Measurements on AgGaSe2 (chalcopyrite, I-42d, Z = 4, 298 K) yield a cell volume of 390 Å³.
By experiment, one obtains for C6H7O3F (P212121, 68 atoms per cell, 150 K, diffraction) a cell volume of 584 Å³.
By experiment, one obtains for Pd17Se15 (palladseite, Pm-3m, 64 atoms per cell) a cell volume of 1200 Å³.
Measurements on Mn (α, A12, I-43m, 58 atoms per cell, 298 K) yield a cell volume of 708 Å³.
By experiment, one obtains for LaAlO3 (rhombohedral perovskite, R-3c, Z = 6, hexagonal axes) a cell volume of 326 Å³.
By experiment, one obtains for Ni3S4 (cF56, Fd-3m, 56 atoms per cell) a cell volume of 849 Å³.
Measurements on AgInS2 (I-42d, Z = 4, single crystal, powder X-ray diffraction) yield a cell volume of 387 Å³.
By experiment, one obtains for H6C5N4O (P21/c, Z = 4, 100 K, diffraction) a cell volume of 594 Å³.
Measurements on Al3FeSiBO9 (Pnma, Z = 4, diffraction) yield a cell volume of 665 Å³.
Measurements on CoC4N6 (Pnnm, 22 atoms per cell, 123 K, diffraction) yield a cell volume of 312 Å³.
By experiment, one obtains for CuSiH2O4 (R-3, hexagonal axes, Z = 18, diffraction) a cell volume of 1350 Å³.
By experiment, one obtains for HfRh (Pm-3m, Z = 1, diffraction) a cell volume of 34 Å³.